Simulation summary

| formula | space group | system | theory | remark | result | measured |
|---|---|---|---|---|---|---|
| BeGeSb2 | I-42d, No. 122 | - | HSE06 + spin-orbit coupling | - | undoped conductivity over relaxation time (300 K) 0.0012 ×10¹⁸ per Ω m s; undoped conductivity over relaxation time (600 K) 0.11 ×10¹⁸ per Ω m s; undoped conductivity over relaxation time (900 K) 0.69 ×10¹⁸ per Ω m s | - |
| YCo3Al2 | P6/mmm, No. 191 | - | DFT-PBEsol | the magnetic order is undecided | magnetic moment 0.00 μB/atom | - |
| Ta3VRu4 | Pmmm, No. 47 | - | DFT-r2SCAN | - | field gradient Vzz (V) -0.93 ×10²¹ V/m²; field gradient's asymmetry (V) 0.22; quadrupole coupling size (V) 1.17 MHz; highest NQR line (V) 0.250 MHz | - |
| NbVGaC | P-3m1, No. 164 | - | DFT-r2SCAN | - | resistivity times mean free path along worst axis 32.2 ×10⁻¹⁶ Ω m² | - |
| HoPd2Si | Pnma, No. 62 | - | DFT-r2SCAN | - | states at the Fermi level per eV per atom of its element (Ho 5d) 0.44; states at the Fermi level per eV per atom of its element (Pd 4d) 0.15; states at the Fermi level per eV per atom of its element (Si 3p) 0.32 | - |
| YAM (Y4Al2O9) | - | neutral O-site vacancy (V_O), lattice site 4e, (x, y, z) = (0.43, 0.24, 0.62), at the O-rich chemical potential | DFT-r2SCAN | - | unrelaxed formation energy 6.79 eV; change of net moment 0.0 μB | - |
| LaIn2S4 | Cmcm, No. 63 | - | DFT-r2SCAN | - | absorption of a small sphere in water (400 to 700 nm) 4.9 μm²/μm³; absorption of a small sphere in water (700 to 1350 nm) 13 μm²/μm³ | - |
| Co8Ni8Ga16H | I4mm, No. 107 | spin-paired calculation | DFT-r2SCAN | - | formation energy -0.19 eV/atom | - |
| Ba2YO3F | P4/nmm, No. 129 | n-type conduction | r2SCAN + spin-orbit coupling | - | Seebeck coefficient at 600 K (doping 1e+18 per cm³) -547 μV/K; Seebeck coefficient at 600 K (doping 1e+19 per cm³) -350 μV/K; Seebeck coefficient at 600 K (doping 1e+20 per cm³) -157 μV/K | - |
| Be2CoF6 | C2/c | - | r2SCAN+U | - | energy above hull 26 meV/atom; density 3.14 g/cm³ | - |
| cubic ZrRh3(100)/tetragonal BaTiO3(100) interface | - | - | r2SCAN+rVV10 | this method failed a lab check: work of separation | work of separation 3.06 J/m² | - |
| ScMg3Pt3 | Cmmm, No. 65 | - | DFT-r2SCAN | - | states at the Fermi level per eV per atom of its element (Sc 3d) 0.66; states at the Fermi level per eV per atom of its element (Pt 5d) 0.13 | - |
| Sr3In11 | Immm, No. 71 | (011) surface, terminated by a half layer of In, with In and Sr beneath | DFT-r2SCAN | - | surface energy 0.54 J/m2 | - |
| Hf2Ti2As | P-3m1, No. 164 | - | DFT-HSE06 | - | volume 19.8 Å³/atom | - |
| rock salt MnO | Fm-3m, No. 225 | - | DFT-r2SCAN | - | formation energy -1.89 eV/atom | formation enthalpy = -92 kcal/mol (manganosite, 298 K) |
| AgGaTe2 | I-42d | - | r2SCAN+rVV10 | - | bulk modulus 49 GPa | bulk modulus = 41.2 GPa (by x-ray diffraction under pressure, on a powder) |
| RbAgZnCl4 | P21/m, No. 11 | - | r2SCAN+rVV10 | - | electrons per atom (filled shells, Rb 4p) 6.0; band centre from the valence band top (filled shells, Rb 4p) -9.55 eV; electrons per atom (filled shells, Ag 4d) 9.9; band centre from the valence band top (filled shells, Ag 4d) -1.50 eV; electrons per atom (filled shells, Zn 3d) 10; band centre from the valence band top (filled shells, Zn 3d) -5.78 eV | - |
| monoclinic NbSb2(20-1)/cubic ZnS(110) interface | - | - | r2SCAN+rVV10 | this method failed a lab check: work of separation | work of separation 0.484 J/m² | - |
| NaPu4O12 | C2/m, No. 12 | - | DFT-r2SCAN | - | magnetic moment 0.53 μB/atom | - |
| Cu2NiSe4 | P-1, No. 2 | - | DFT-r2SCAN | - | electrons per atom (filled shells, Cu 3d) 9.6; band centre from the Fermi level (filled shells, Cu 3d) -3.01 eV; electrons per atom (filled shells, Ni 3d) 8.6; band centre from the Fermi level (filled shells, Ni 3d) -2.56 eV; electrons per atom (filled shells, Se 4p) 4.5; band centre from the Fermi level (filled shells, Se 4p) -3.72 eV | - |
| ReO3-type ScF3 | - | Ce atom occupying a Sc lattice site (Ce_Sc), at the allowed chemical potentials that minimize its formation energy | r2SCAN with HSE06 band edges | - | formation energy with Fermi level at valence band top (charge +1) -3.32 eV; formation energy with Fermi level at valence band top (charge 0) 1.55 eV | - |
| HfPd7P2 | I4/mmm, No. 139 | - | DFT-r2SCAN | - | states at the Fermi level 0.36 per eV per atom | - |
| SiC2N4 | Pn-3m, No. 224 | (001) in-plane biaxial strain of +3% | DSH | doubtful: the step to a band edge, which was taken from another method's bands, may not hold here | calculated smallest direct gap 7.526 eV | - |
| La3YO6 | R-3, No. 148 | Y-site vacancy (V_Y), 3a site at (0, 0, 0) | r2SCAN with HSE06 band edges | further charges may be stable | transition level above valence band (0/-3) 1.57 eV; transition level below conduction band (0/-3) 3.82 eV | - |